Simulation summary

DFT (LDA) gives orthorhombic NaO2Cl (Cmcm) a calculated band gap of 1.9 eV.
hybrid DFT (HSE06) gives AgNiRhF6 (P42nm) a calculated band gap of 2.9 eV.
HSEsol gives rock-salt LaP (Fm-3m) (remark: doubtful: the gap is so narrow that the bands may be crossed or inverted) a calculated band gap of 0.1 eV.
Experiment gives Ti3Se4 (C2/m) a band gap of 0 eV (metallic, no gap). hybrid DFT (HSE06) gives hexagonal Ti3Se4 (P6_3/m) a calculated band gap of 0.0 eV.
r²SCAN+D3(BJ) predicts that rhombohedral NbSeSH (R3m) (superlattice with 1/1 periodicity) has a calculated band gap of 1.7 eV.
hybrid DFT (HSE06) predicts that tetragonal Ni5GaP (P4/mmm) (+2% equibiaxial strain in (100), other strain components zero) has a calculated band gap of 0.0 eV.
hybrid DFT (HSE06) gives RuMo8S15 (Cm) a calculated band gap of 1.1 eV.
DFT (r2SCAN) gives rhombohedral MgMn2Zn4O7 (R3m) (remark: not the ground state) a calculated band gap of 0.0 eV.
Measurements on RbBr (Fm-3m) find a band gap of 7.4 eV (rocksalt). hybrid DFT (HSE06) predicts that rock-salt RbBr (Fm-3m) has a calculated band gap of 5.5 eV.
DFT (r2SCAN) gives monoclinic BiMgO3 (P2_1/c) a calculated band gap of 1.7 eV.
In the lab, LiBO2 (P21/c) shows an optical gap of 7.56 eV (vacuum-UV transmission cutoff). TASK gives LiBO2 (I-42d) a calculated band gap of 9.8 eV.
hybrid DFT (HSE06) gives HgMnTe2 (R3m) a calculated band gap of 0.0 eV.
r²SCANh predicts that orthorhombic Ba2SmInTe5 (Cmc2_1) (using the r2SCAN-rVV10 relaxed structure) (remark: 4f levels left out) has a calculated band gap of 1.5 eV.
In experiments on RuSi (P213), the band gap is 0.26 eV (electrical transport). r²SCANh predicts that FeSi-type RuSi (P2_13) has a calculated band gap of 0.7 eV.
hybrid DFT (HSE06) predicts that BiIn2CrS6 (P21/m) has a calculated band gap of 0.0 eV.
hybrid DFT (HSE06) gives a chemically disordered alloy of (AgxCu1−x)2ZnSnS4 (x = 0.6335) (I-42m) a calculated band gap of 1.2 eV.